NiAs-type TiS: theory against experiment

Heat capacity at 300 K: calculated: DFT-PBEsol 44.4 J/(K mol TiS); PET-OMAD-S (machine-learned potential) 44.04 J/(K mol TiS) | expt.: 48.1 J/(mol K) (heat capacity, 298.15 K); 11.495 cal/(mol K) (heat capacity, 298 K)
Lattice constant a: calculated: DFT-PBE 3.258 Å; DFT (LDA) 3.183 Å; DFT (r2SCAN) 3.267 Å; DFT-PBEsol 3.207 Å | expt.: 3.3 Å (diffraction); 3.31 Å (NiAs type)
Volume: calculated: vdW-DF3-opt1 14.48 Å³/atom; hybrid DFT (HSE06) 14.41 Å³/atom; SevenNet-0 (machine-learned potential) 14.91 Å³/atom; mBEEF 14.75 Å³/atom; AM05 14.22 Å³/atom; DFT (LDA) 13.94 Å³/atom; r²SCAN+SOC 14.83 Å³/atom; DFT (r2SCAN) 14.83 Å³/atom; SCAN+rVV10 14.68 Å³/atom; SevenNet-l3i5 (machine-learned potential) 14.85 Å³/atom; vdW-DF2 16.26 Å³/atom; DFT-PBE 14.86 Å³/atom; DFT-PBEsol 14.27 Å³/atom; PET-OMAD-S (machine-learned potential) 14.25 Å³/atom | expt.: 15.18 Å³/atom (diffraction)
Formation energy: calculated: AM05 -1.5 eV/atom; PET-OMAD-S (machine-learned potential) -1.604 eV/atom; DFT-PBEsol -1.59 eV/atom; SCAN+rVV10 -1.654 eV/atom; hybrid DFT (HSE06) -1.548 eV/atom; PET-OMat-S (machine-learned potential) -1.454 eV/atom; DFT (LDA) -1.733 eV/atom; DFT (r2SCAN) -1.588 eV/atom; RPA@r²SCAN -1.624 eV/atom; r²SCAN+rVV10 -1.633 eV/atom; DFT-PBE -1.442 eV/atom; LAK -1.462 eV/atom; PET-MAD-S 1.6 (machine-learned potential) -1.624 eV/atom; TPSS -1.497 eV/atom | expt.: -271.96 kJ/mol, or -1.4093 eV/atom (formation enthalpy, NiAs type, 298 K); -63.4 kcal/mol, or -1.37 eV/atom (formation enthalpy, 298 K); -65 kcal/mol, or -1.41 eV/atom (formation enthalpy, 298 K); -269.8 kJ/mol, or -1.398 eV/atom (formation enthalpy, thermochemical tables of Kubaschewski et al.)
Density: calculated: DFT (LDA) 4.765 g/cm³; DFT-PBEsol 4.648 g/cm³; DFT (r2SCAN) 4.476 g/cm³; DFT-PBE 4.466 g/cm³; r²SCAN+rVV10 4.52 g/cm³ | expt.: 4.46 g/cm³; 4.57 g/cm³ (x-ray)
Entropy at 300 K: calculated: PET-OMAD-S (machine-learned potential) 43.1 J/(K mol TiS); DFT-PBEsol 42.88 J/(K mol TiS) | expt.: 13.5 cal/(mol K) (standard entropy, 298 K); 56 J/(mol K) (standard entropy, hexagonal, 298 K); 56.48 J/(mol K) (standard entropy, 298 K)
Lattice constant c: calculated: DFT (LDA) 6.348 Å; DFT-PBE 6.467 Å; DFT (r2SCAN) 6.416 Å; DFT-PBEsol 6.412 Å | expt.: 6.36 Å